Compound, Space group, System, Functional, Remark, γ [mJ/(mol K²)], observed
WNb, Cmme, -, PBEsol+DMFT, -, 3.056, -
hexagonal PdTe, -, -, PBEsol+DMFT, -, 2.526, "Sommerfeld coefficient 6.3 mJ/(mol K²) (below 10 K, from the heat capacity, on a polycrystal)"
NbHfGe₂, P-6m2, at 5 GPa, PBEsol+DMFT, -, 5.220, -
Pt₂TaSi₃, -, "(010)-oriented slab, about 9 Å thick (on the ordered crystal's own axes), with Ti for the outermost Ta", PBEsol+DMFT, -, 7.614, -
HfZr2CrC4, P-1, P-1 order, PBEsol+DMFT, -, 43.176, -
Al₂Ru, I4/mmm, -0.75% biaxial strain in the (100) plane, PBEsol+DMFT, -, 0.735, -
Cu2ZnVS4, I-42m, -, PBEsol+DMFT, -, 33.904, -
Al₄CuRu, C2/m, -, PBEsol+DMFT, -, 3.294, -
AlCr₂B₂ MAB phase, -, -, PBEsol+DMFT, -, 6.710, -
PdCuBr6, C2/m, -, PBEsol+DMFT, -, 12.104, -
AlMo, Fd-3m, -, PBEsol+DMFT, -, 1.404, -
InCu₄Co, F-43m, +1.6% biaxial strain in the (001) plane, PBEsol+DMFT, doubtful: the result may have an error that comes from the set-up or the analysis, 42.738, -
Zr2VIn, P4/mmm, -, PBEsol+DMFT, -, 21.236, -
Fe₇Pd₂, P-31m, on the lattice of Co2Fe7, PBEsol+DMFT, -, 62.118, -
NbSSe, P3m1, -, PBEsol+DMFT, -, 8.598, -
Ni₂Sc₂Ge, Immm, -, PBEsol+DMFT, -, 9.360, -
Al₆AgCu₂Co₆, Fmmm, -, PBEsol+DMFT, -, 98.80, -
D019 GaFe₃, P6₃/mmc, -1.5% biaxial strain in the (0001) plane, PBEsol+DMFT, -, 76.24, -
Mo6Co, I4/mmm, -, PBEsol+DMFT, -, 46.312, -
MoNbTe₄, P-3m1, -1% biaxial strain in the (0001) plane, PBEsol+DMFT, -, 10.302, -
Ni₂Sc₇Te₂, Imm2, -, PBEsol+DMFT, -, 25.74, -
Ti3Se5S, P31m, -, PBEsol+DMFT, -, 4.743, -
Mn₃Nb₂Ti, P4/mmm, +0.5% uniaxial strain along [100], PBEsol+DMFT, -, 20.844, -
TaNbMn2, P4/mmm, -, PBEsol+DMFT, -, 3.312, -